First-principles data

* VRhPd₂ in Pmmn: r²SCAN calculated bandgap energy 0.00 eV
* Ag₈P(100) in I4/mmm, film 8.6 angstroms in thickness: PBEsol calculated bandgap energy 0.00 eV
* ordered RhGa₀.₅Al₀.₅ in Pmma: r²SCAN calculated bandgap energy 0.00 eV
* Sr₄Ag₄Te₃SBr₄ in I4mm: BEEF-vdW calculated bandgap energy 1.13 eV
* Cu₂HgSiSe₂Te₂ in Aem2: r²SCAN calculated bandgap energy 0.50 eV
* MgZn₂WP₄ in I-42m: PBEsol calculated bandgap energy 0.00 eV
* Mg3SiTe in R-3m, start: r²SCAN: GW (G0W0 from r2SCAN) calculated bandgap energy 1.41 eV
* CsAgAu₂Se₂ in P-1: PBEsol calculated bandgap energy 1.34 eV
* LiScCl₄ in P2/m: HSE06 calculated bandgap energy 4.52 eV
* InGaTeO₆ in P-31c: HSE06 calculated bandgap energy 3.40 eV
* Sr₄PdSn in C2/c: r²SCAN calculated bandgap energy 0.00 eV
* gray As in R-3m: r2SCAN+rVV10 calculated bandgap energy 0.00 eV; vs observed: As (Cmce): band gap 0.29 eV (quoted from a scanning tunnelling study)
* SiC₂N₄ in Pn-3m, ε_biax = +2.4% in the (111) plane: LDA calculated bandgap energy 4.18 eV
* K₃Ho₂TmSe₆ in C2/m: HSE06 (remark: 4f levels left out) calculated bandgap energy 2.74 eV
* Cs2KRbTe6 in Cm: MS0 calculated bandgap energy 0.92 eV
* Mo₃Ru₂Ni in P-6m2: PBEsol calculated bandgap energy 0.00 eV
* ordered Cs₀.₅Rb₀.₅O in Aem2, C2 ordered phase, 50% dissimilar pairs: TPSS calculated bandgap energy 2.36 eV
* tetragonal Rh₂CoSb: HISS calculated bandgap energy 0.00 eV
* RbTaBr₃ in P6₃/mmc: r²SCAN (remark: doubtful: a missing or small moment may come from starting with too little spin, or none) calculated bandgap energy 0.00 eV
* C30H37NO6 in P1: HSE06 calculated bandgap energy 3.92 eV
* LiBeAs in P4/nmm, ε_biax = -3% in the (100) plane: HSE06@PBE calculated bandgap energy 1.34 eV
* InAlPAs in Pmn2₁: SCAN calculated bandgap energy 1.70 eV
* Al₂S₃ in Imm2: DSH calculated bandgap energy 3.73 eV; vs observed: Al2S3 (wurtzite): band gap 4.1 eV (298 K)
* ZnRh₅S₈ in F-43m: r²SCAN calculated bandgap energy 0.17 eV
* K₂Sr₈Te₉ in R-3m: G0W0 with spin-orbit coupling calculated bandgap energy 3.09 eV
* AlP in P6₃mc: GW (G0W0 from r2SCAN) calculated bandgap energy 2.99 eV; vs observed: AlP (phase not stated): band gap 2.5 eV (at 0 or 4 K)
* Cd₃ZnS₂Te₂ in R3m: HSE06 calculated bandgap energy 0.96 eV
* Hf6Fe2CoN6 in Fmmm: HSE06 calculated bandgap energy 0.00 eV
* ZrTi2N3 in Immm: r²SCAN calculated bandgap energy 0.00 eV
* CoGa₂Al₆(10-10) in P-62m, film 11.8 angstroms in thickness: HSE06 calculated bandgap energy 0.00 eV
* YLuAl₂O₆ in P-3m1: revTPSS calculated bandgap energy 3.58 eV
* KSmPdO3 in C2/m: GW (G0W0 from r2SCAN) (remark: 4f levels left out) calculated bandgap energy 2.43 eV